Computed values

(10-10)-oriented hexagonal Re2N surface (P63/mmc, hexagonal), top layer Re2N, then Re2N by DFT (r2SCAN) -> surface energy 2.99 J/m2
monoclinic Mg3GeSbN5 (P21, monoclinic) by hybrid DFT (HSE06) -> computed least direct gap 2.77 eV
tetragonal TaIrMgO6 (P42nm, tetragonal) by DFT (r2SCAN) -> formation energy -2.17 eV/atom
hexagonal Sc2TlRbSe4 (P-6m2, hexagonal), in the unit cell of RbTlSc2S4 by DFT (r2SCAN) -> elastic constant C33 134.5 GPa, elastic constant C44 45.88 GPa, Poisson's ratio (Hill average) 0.291, longitudinal speed of sound in a polycrystal 4.514 km/s, transverse speed of sound in a polycrystal 2.451 km/s, elastic Debye temperature 283.1 K
trigonal Sn2In3Pd4Sb (P3m1, trigonal) by SevenNet-l3i5 (machine-learned potential) -> formation energy -0.41 eV/atom
ZrPdAg (I4mm) by DFT (r2SCAN) -> shear modulus 51.8 GPa, Young's modulus 139 GPa, Poisson ratio 0.34, density 9.41 g/cm³, hydrostatic bulk modulus 143 GPa, universal anisotropy index 1.7
(11-20)-oriented rhombohedral ordered Y2AgIn0.5Ga0.5 surface (R-3m, rhombohedral), d_slab = 10.2 Å by DFT-LDA -> density of states within about 0.2 eV of the Fermi level 0.872 states/eV per atom
tetragonal V2PaInO8 (I-4, tetragonal) by hybrid DFT (HSE06) -> computed band gap 2.18 eV
tetragonal Ru5VZr4 (P4/mmm, tetragonal) by DFT (r2SCAN) -> log moment slope with log volume 1.84, hydrostatic bulk modulus 198 GPa
tetragonal TiSrN2 (P4/nmm, tetragonal), native Sr interstitial, optimal growth conditions for forming the defect by r2SCAN with HSE06 band edges (remark: further charges may be stable) -> formation energy with Fermi level in mid gap 2.12 eV
trigonal barium zincate (BaZnO2) (P3121, trigonal) by DFT (r2SCAN) -> volume 16.8 Å³/atom; vs measured: volume 16.84 Å³/atom (diffraction)
zinc-blende InSb (F-43m), holes by r2SCAN + spin-orbit coupling (remark: The undoped crystal's own electrons and holes change the coefficient by 10 μV/K or more up to 10¹⁹ per cm³ at 300 K, up to 10¹⁹ at 600 K and up to 10¹⁹ at 900 K, and the second set's often at heavier doping and lower temperature too. Those values, of which some even have their sign reversed, hang on the gap, and on giving electrons and holes the same relaxation time. r2SCAN can close a real gap. HSE06 gives these bands a gap of 0.12 eV) -> Seebeck coefficient at 300 K (doping 1e+18 per cm³) 21 μV/K, Seebeck coefficient at 300 K (doping 1e+19 per cm³) 185 μV/K, Seebeck coefficient at 300 K (doping 1e+20 per cm³) 72 μV/K
BaSrRu2Si2 (P4mm) by r2SCAN+rVV10 -> field gradient Vzz (Ba) -7.41 ×10²¹ V/m², field gradient's asymmetry (Ba) 0.00, quadrupole coupling size (Ba) 42.3 MHz, highest NQR line (Ba) 21.2 MHz, field gradient Vzz (Sr) -2.75 ×10²¹ V/m², field gradient's asymmetry (Sr) 0.00
orthorhombic Cs3FrBr4 (Cmmm, orthorhombic) by DFT (r2SCAN) (remark: doubtful) -> hole mass (harmonic mean over directions) 1.636 m_e
cubic AlZnRu2 (Fm-3m, cubic) by DFT (r2SCAN) -> computed band gap 0.00 eV
ScPd2Zn (I4/mmm) by DFT (r2SCAN) -> width of hyperbolic range 0.00 eV, mean interband ε2 from 800 to 2500 nm 26